[r2SCAN] Fe3Ga4 (space group C2/m), for T = 300 K (remark: metallic, and in good metals electrons carry most of the heat; the lattice part leaves out scattering by electrons, so may be too high): lattice thermal conductivity = 2.2 W/(m K), isotopically pure lattice thermal conductivity = 2.2 W/(m K), lattice thermal conductivity in 100 nm grains = 1.7 W/(m K), lattice thermal diffusivity = 0.78 mm²/s, isochoric heat capacity = 2.83 MJ/(m³ K), heat capacity weighted anharmonic linewidth percent of frequency = 2.1
[r2SCAN] zinc silicate-III (space group Pnma), for T = 300 K: cubic forces at classical thermal displacements percent of harmonic = 15, four phonon percent of heat carrying phonons scattering = 9, tunnelling percent of conductivity = 2
[PBEsol+DMFT] TiWMoCo (space group Imm2): largest lasting moment of a d shell in the paramagnet = 0.630 μB, largest instantaneous moment of a d shell = 1.737 μB, mass enhancement of the quasiparticles = 1.586
[r2SCAN+rVV10] Fr2CuScCl6 (space group Fm-3m): electron effective mass = 8.30 electron masses
[HSE06] Ti3Au2In (space group P4/mmm), at 16 GPa: calculated band gap = 0.00 eV
[HISS] Fe11Co (space group P-6m2), Al at the Fe position (Al(Fe)) (site 6 of 6), with 9.09% aluminum: density of states within about 0.4 eV of the Fermi level = 0.400 states/eV per atom, spin polarisation near the Fermi level = -45.06 %, net spin moment of the cell = 32.74 μB, largest spin moment on one atom = 3.251 μB
[r2SCAN+rVV10] MgZrBi2 (space group P4/mmm): interband ε2 (0.5 eV) = 47, interband ε2 (0.75 eV) = 47, interband ε2 (1 eV) = 46, interband ε2 (1.25 eV) = 26, interband ε2 (1.5 eV) = 19, interband ε2 (2 eV) = 18
[HSE06] beta-tin, +1.5% strain along [100], no Poisson relaxation: lowest optical phonon at the zone centre (negative if imaginary) = 45.28 cm⁻¹
[SOGGA11] ilmenite-type zinc metastannate (space group R-3), Cd at the Sn position (Cd(Sn)), substituted fraction x = 1/8: net spin moment of the cell = 2 μB, largest spin moment on one atom = 0.202 μB
[r2SCAN+rVV10] Ag2MgP2S6 (space group C2/c), for T = 300 K: cubic forces at classical thermal displacements percent of harmonic = 18, four phonon percent of heat carrying phonons scattering = 28, tunnelling percent of conductivity = 12
[r2SCAN + spin-orbit coupling] CsMo3S3 (space group P6_3/m) (remark: The undoped crystal's own electrons and holes change the coefficient by 10 μV/K or more up to 10²⁰ per cm³ at 300 K, up to 10²⁰ at 600 K and up to 10²⁰ at 900 K, and the second set's often at heavier doping and lower temperature too. Those values, of which some even have their sign reversed, hang on the gap, and on giving electrons and holes the same relaxation time. r2SCAN usually makes a gap too narrow. HSE06 gives these bands a gap of 0.02 eV): undoped Seebeck coefficient (a, 300 K) = 14 μV/K, undoped Seebeck coefficient (a, 600 K) = -4 μV/K, undoped Seebeck coefficient (a, 900 K) = -94 μV/K, undoped Seebeck coefficient (c, 300 K) = -1 μV/K, undoped Seebeck coefficient (c, 600 K) = -2 μV/K, undoped Seebeck coefficient (c, 900 K) = -3 μV/K
[HSE06] CuCrHfS4 (space group Imma): calculated least direct gap = 1.11 eV, calculated band gap with spin-orbit coupling = 1.11 eV
[r2SCAN+rVV10 with HSE06 band edges] K2AgAs3Se6 (space group P2_1/c), K vacancy defect (Vac(K)), 4e site (0.08, 0.12, 0.24): transition level above valence band (0/-1) = 0.18 eV, transition level below conduction band (0/-1) = 1.95 eV
[r2SCAN0] Ba2GaSe4 (space group P2_1/c), geometry: r2SCAN-rVV10: calculated band gap = 2.77 eV; vs expt.: band gap = 1.63 eV (UV/vis/NIR diffuse reflectance)
[r2SCAN] La5RuSi2 (space group Pbam): elastic constant (C44) = 34.8 GPa, elastic constant (C55) = 21.6 GPa, elastic constant (C66) = 25.8 GPa
[r2SCAN] Ca4InGe4 (space group C2/c): formation energy = -0.69 eV per atom